r²SCAN+rVV10 run on NaPbLaCl6 (P-31c, No. 163) finished: calculated lowest direct energy gap with spin–orbit effects = 3.71 eV
r²SCAN+D3(BJ) run on ordered Cd0.25Zn0.75Se (R3m, No. 160) finished: calculated energy band gap = 1.42 eV [measured: Cd0.25Zn0.75Se (alloy, F-43m): band gap = 2.46 eV (film, 15 K, photoluminescence)]
diffusion Monte Carlo on cohesion (with LDA's fixed nodes) run on orthorhombic LiMgN finished: DMC atomization energy per atom = 3.41 eV per atom
r²SCAN+rVV10 run on Ca3PN (110)/SnO2 (100) junction finished: work of separation = 1.32 J/m², shortest interatomic distance across the interface = 2.38 Å
r²SCAN+rVV10 run on NpOBr2 (Cm, No. 8) finished: density of states effective mass of holes = 11 mₑ, N_v at 300 K = 9.5e+20 per cm³, spacing between the uppermost valence band and the next one of like spin = 0.17 eV
r²SCAN+rVV10 run on β-PbF2 finished: E_f = -2.58 eV per atom [measured: formation enthalpy = -676.13 kJ/mol (beta)]
HSE06 run on KGaGeS4 (I-4, No. 82) finished: volume = 26.3 Å³ per atom
MS0 run on Nb4C3N (P4/mmm) finished: volume = 11.0 Å³ per atom
r²SCAN+rVV10 run on Ag2HgSnSe3S (Cm, No. 8) finished: per-atom electron population of the occupied Ag(4d) states = 9.8, VBM-referenced center of mass of the occupied Ag 4d partial DOS = -3.38 eV, per-atom electron population of the occupied Hg(5d) states = 10, VBM-referenced center of mass of the occupied Hg 5d partial DOS = -6.85 eV, per-atom electron population of the occupied Sn(5s) states = 1.3, VBM-referenced center of mass of the occupied Sn 5s partial DOS = -8.54 eV
AM05 run on BaPt2Cu2Au (Cccm) finished: D(E) averaged from about 0.4 eV below to about 0.4 eV above E_F = 0.424 states/eV per atom
r2SCAN run on CaCoPd2Ga4 (R-3m, No. 166) finished: magnetization M = 0.14 Bohr magnetons per atom
Boltzmann equation in r²SCAN+rVV10 run on Er2CTe (P63/mmc, No. 194) (remark: without scattering by electrons; metallic, and in good metals electrons carry most of the heat; the lattice part leaves out scattering by electrons, so may be too high) finished: ratio of maximum to minimum directional lattice thermal conductivity at 300 K from the Boltzmann transport equation with the r2SCAN functional = 1.06, κ_lat along the lowest-conductivity axis (T = 300 K, BTE, r²SCAN) = 7.79 W m-1 K-1, direction-averaged lattice thermal conductivity κ_L at 300 K from dispersion-corrected r2SCAN = 8.1 W m-1 K-1
HSE06 run on CaHfS3 (Pnma, No. 62), native Hf interstitial (Hf(i)) (remark: further charges may be stable) finished: (+3/+4) thermodynamic transition level above the valence band edge = 1.64 eV, (+3/+4) thermodynamic transition level below the conduction band edge = 0.70 eV, (+2/+3) thermodynamic transition level above the valence band edge = 1.86 eV, (+2/+3) thermodynamic transition level below the conduction band edge = 0.48 eV, (+1/+2) thermodynamic transition level above the valence band edge = 2.15 eV, (+1/+2) thermodynamic transition level below the conduction band edge = 0.19 eV
r²SCAN+D3(BJ)-ATM run on Zn2SiO4-II finished: static ε_r = 9.0 [measured: Zn2SiO4 (willemite): static permittivity = 6.6 (ceramic, millimeter-wave frequency)]
r²SCAN+rVV10 run on Ba12FeSi3S20 (Pm, No. 6) finished: shear modulus G = 24.0 GPa, modulus of elasticity = 61.4 GPa, Poisson's ratio = 0.28, density ρ = 4.17 g cm⁻³, bulk modulus (K) = 45.4 GPa, universal anisotropy factor A_U = 0.09
r²SCAN+U, with Sm³⁺ and U = 5 eV run on orthorhombic SmCrO3, U: 5, valence: 3 finished: energy position of the topmost occupied 4f state from r²SCAN+U = -4.3 eV, bottom of the unoccupied 4f states (r2SCAN+U) = 1.7 eV
DD-RSH-CAM run on wurtzite CdSe (P63mc, No. 186), Hf dopant on a Cd site (Hf(Cd)) (remark: further charges may be stable) finished: (+1/+2) thermodynamic transition level above the valence band edge = 2.04 eV, (+1/+2) thermodynamic transition level below the conduction band edge = 0.07 eV, (0/+1) thermodynamic transition level above the valence band edge = 2.09 eV, (0/+1) thermodynamic transition level below the conduction band edge = 0.02 eV
r2SCAN run on EuMoO4 (I41/a, No. 88), T/K = 600 finished: median mean free path of heat carriers = 7.5 nm, median speed of heat-carrying phonons = 2.4 km/s, κ-weighted median phonon relaxation time = 2.8 ps
r2SCAN run on TiNb2B6 (R-3m, No. 166) finished: E_f = -0.83 eV per atom
r2SCAN run on Ca2RhPt4Ge3 (P-4m2) finished: Ca 3d contribution to N(E_F) in states per eV per Ca atom = 0.25, Rh 4d contribution to N(E_F) in states per eV per Rh atom = 1.44, Pt 5d contribution to N(E_F) in states per eV per Pt atom = 0.37, Ge 4s contribution to N(E_F) in states per eV per Ge atom = 0.054, Ge 4p contribution to N(E_F) in states per eV per Ge atom = 0.42
r2SCAN run on La3NiPd2Sn3 (P-62m, No. 189) finished: Ni quadrupolar coupling magnitude = 12.1 MHz, position of the highest-frequency peak in the nickel NQR spectrum = 6.03 MHz, V_zz(Pd) = 15.2 ×10²¹ V/m², electric field gradient asymmetry η at the palladium nucleus = 0.00, Pd quadrupolar coupling magnitude = 242 MHz, position of the highest-frequency peak in the palladium NQR spectrum = 72.7 MHz
r²SCAN+rVV10 run on TiSi (001)/HfSe3 (001) junction (remark: this method failed a lab check: work of separation) finished: work of separation = 1.01 J/m²
r²SCAN+rVV10 run on Cs2CuPS4 (Fddd) finished: E above hull = 43 meV per atom, atomization energy per atom = 3.61 eV per atom, density ρ = 3.56 g cm⁻³
r2SCAN run on ScTiC2 (P63/mmc, No. 194) finished: Sc 3d contribution to N(E_F) in states per eV per Sc atom = 0.54, Ti 3d contribution to N(E_F) in states per eV per Ti atom = 0.60, C 2p contribution to N(E_F) in states per eV per C atom = 0.050
r2SCAN run on SrPt2Ge2 (P4/nmm), (101) surface, ending in 2 Sr over PtGe and, on the other side, ending in PtGe over PtGe and PtGe finished: mean surface excess energy per unit area = 1.02 J/m², average isotropic surface stress (positive = tensile) = 1.2 N/m
r2SCAN run on RuIr2 (P-3m1) finished: B_0 = 365 GPa
r²SCAN+rVV10 run on RbAg2BiCl6 (R3, No. 146) finished: electron density-of-states effective mass = 2.0 mₑ, electron effective density of states (Nc) at 300 K = 7.1e+19 per cm³, energy separation between the two lowest conduction bands = 0.43 eV, hole effective mass m_p* = 1.6 mₑ, density of states effective mass of holes = 6.3 mₑ, N_v at 300 K = 3.9e+20 per cm³
CHGNet 0.3.0 (machine-learned potential) run on CoIn2GeO6 (R3) finished: B_0 = 86 GPa
r²SCAN+rVV10 run on Rb3Na2LiI6 (C2/m, No. 12) finished: V_zz(Na) = 0.181 ×10²¹ V/m², electric field gradient asymmetry η at the sodium nucleus = 0.26, Na quadrupolar coupling magnitude = 0.455 MHz, position of the highest-frequency peak in the sodium NQR spectrum = 0.230 MHz, V_zz(Li) = 0.019 ×10²¹ V/m², electric field gradient asymmetry η at the lithium nucleus = 0.20
r2SCAN run on Li14Mn2Se9 (P-3) finished: magnetization M = 0.00 Bohr magnetons per atom
r²SCAN+rVV10 run on Mg3O2Se (P63/mcm) finished: density ρ = 2.88 g cm⁻³, energy relative to competing phases = 347 meV per atom, atomization energy per atom = 4.47 eV per atom
r2SCAN run on Mg3In5Ga3 (P-62m, No. 189) finished: In 5s contribution to N(E_F) in states per eV per In atom = 0.084, In 5p contribution to N(E_F) in states per eV per In atom = 0.43, Ga 4s contribution to N(E_F) in states per eV per Ga atom = 0.075, Ga 4p contribution to N(E_F) in states per eV per Ga atom = 0.33